DFT (r2SCAN) run on tetragonal SnNi5Sb in No. 123 finished: absorption cross section per particle volume (C_abs/V) for a small sphere immersed in water, 400 to 700 nm = 23 μm²/μm³, absorption cross section per particle volume (C_abs/V) for a small sphere immersed in water, 700 to 1350 nm = 3.8 μm²/μm³
r2SCAN with spin–orbit coupling run on ThCr2B6 in Immm (remark: The undoped crystal's own electrons and holes change the coefficient by 10 μV/K or more up to 10²¹ per cm³ at 300 K, up to 10²¹ at 600 K and up to 10²¹ at 900 K, and the second set's often at heavier doping and lower temperature too. Those values hang on the overlap, and on giving electrons and holes the same relaxation time. r2SCAN can close a real gap) finished: undoped electrical conductivity over relaxation time along the a axis at room temperature = 320 ×10¹⁸ per Ω m s, undoped electrical conductivity over relaxation time along the a axis at 600 K = 320 ×10¹⁸ per Ω m s, undoped electrical conductivity over relaxation time along the a axis at 900 K = 320 ×10¹⁸ per Ω m s, undoped electrical conductivity over relaxation time along the b axis at room temperature = 210 ×10¹⁸ per Ω m s, undoped electrical conductivity over relaxation time along the b axis at 600 K = 210 ×10¹⁸ per Ω m s, undoped electrical conductivity over relaxation time along the b axis at 900 K = 210 ×10¹⁸ per Ω m s
DD-RSH-CAM with spin-orbit coupling run on hexagonal ZnCaOS in No. 186, geometry: r2SCAN finished: computed direct gap Eg^dir = 4.94 eV [lab value: band gap = 3.7 eV (hexagonal)]
PET-MAD-S 1.6 (machine-learned potential) run on monoclinic MoNb3W4 in No. 8, +1.5% (001) biaxial strain, out-of-plane dimension fixed finished: softest optical mode frequency at q = 0 (negative if unstable) = 119.8 1/cm
DFT (r2SCAN) run on cubic Be26ULa in No. 209 finished: total magnetic moment per atom = 0.10 Bohr magnetons per atom
DFT (r2SCAN) run on Zr10MoBi5 in I422 finished: spectral position of the reflectivity minimum = 410 nm, reflectance at the dip = 42 %
Boltzmann equation in the hybrid HSE06 run on tetragonal CuSrF4 in No. 140 (remark: without scattering by spins) finished: κL anisotropy (max/min) at room temperature from the HSE06 phonon BTE = 1.04, lattice contribution to the thermal conductivity at room temperature, minimized over direction (Boltzmann equation, HSE06 hybrid functional) = 3.49 W/m·K, orientation-averaged phonon thermal conductivity at room temperature calculated with the HSE06 hybrid functional = 3.54 W/m·K
hybrid DFT (HSE06) run on tetragonal MnCs2F2Cl4 in No. 139, (100) face, 10.3 Å thick layer finished: total magnetic moment per atom = 0.33 Bohr magnetons per atom
HSE06 with spin–orbit coupling run on rock-salt LaSb in Fm-3m finished: Seebeck coefficient α at room temperature without doping = -11 uV/K, Seebeck coefficient α at 600 K without doping = -20 uV/K, Seebeck coefficient α at 900 K without doping = -25 uV/K
DFT (r2SCAN) run on tetragonal CaGeN in No. 129 finished: shortest Ge–N distance = 1.83 Å, shortest Ca–N distance = 2.37 Å
DFT (r2SCAN) run on tetragonal ZnRh3Ti2 in No. 123 finished: titanium 3d occupation number per atom = 2.7, Ti 3d-band center vs. EF (occupied states) = -3.13 eV, rhodium 4d occupation number per atom = 8.4, Rh 4d-band center vs. EF (occupied states) = -3.43 eV, zinc 3d occupation number per atom = 10, Zn 3d-band center vs. EF (occupied states) = -7.62 eV
DFT (r2SCAN) run on Ruddlesden-Popper Sr2TiO4 in I4/mmm finished: largest ωLO among the polar modes = 727 1/cm
DFT (r2SCAN) run on hexagonal Zr5Si3C in No. 193, (21-31) face finished: γ_surf = 2.16 J/m2
DFT (r2SCAN) run on Ag2S2O7 in P-1 finished: shear modulus μ = 10.6 GPa, modulus of elasticity in tension = 29.4 GPa, Poisson's ratio = 0.38, density = 4.56 g/cm3, B = 37.6 GPa, universal anisotropic index = 2.5
AM05 run on D022 Al3Zr in No. 139 finished: volume per atom = 17.2 Å^3/atom
r2SCAN with HSE06 band edges run on Ba3Sc4O9 in R-3m, Ba vacancy, site 6c at 0 0 0.42, in the growth that favours it most finished: E_form at the VBM (q = +2) = 2.91 eV, E_form at the VBM (q = +1) = 3.14 eV, E_form at the VBM (q = 0) = 3.50 eV, E_form at the VBM (q = -1) = 4.02 eV, E_form at the VBM (q = -2) = 4.71 eV
rSCAN run on cubic Mg2Si in No. 225 finished: volume per atom = 21.1 Å^3/atom [lab value: volume = 21.22 Å³/atom (diffraction)]
r2SCAN with HSE06 band edges run on Ruddlesden-Popper HfSr2O4 in No. 139, substitutional F impurity at the O site (F_O), crystallographic site 4e at (0, 0, 0.16), synthesis conditions most favoring the defect (remark: The perfect crystal gains by a distortion that a defect or a carrier set off in another calculation, so it is probably unstable at 0 K, and these numbers are for the undistorted form) finished: E_form (EF at midgap) = -1.29 eV
DFT (r2SCAN) run on orthorhombic In3P2As in No. 44 finished: volume per atom = 26.6 Å^3/atom
DFT (r2SCAN) run on MgBe3O4 in Cm finished: density = 2.962 g/cm3, mean nearest-neighbour distance = 1.673 Å, a-axis lattice constant = 10.35 Å, b lattice parameter = 2.834 Å, c = 4.969 Å, interaxial angle β in the conventional cell = 117.5 degrees
GW (G0W0@r2SCAN) run on tetragonal Ba3GeO5 in No. 140 finished: computed band gap = 5.20 eV
DFT (r2SCAN) run on rhombohedral Rh3Mg2P in No. 166 finished: ε1 at 633 nm = -0.22, imaginary part of the dielectric function at 633 nm = 26
hybrid DFT (HSE06) run on monoclinic Cu3Bi2AgO7 in No. 10 finished: volume per atom = 13.4 Å^3/atom
r2SCAN+U run on trigonal VLi2O2 in No. 164 finished: total magnetic moment per atom = 0.00 Bohr magnetons per atom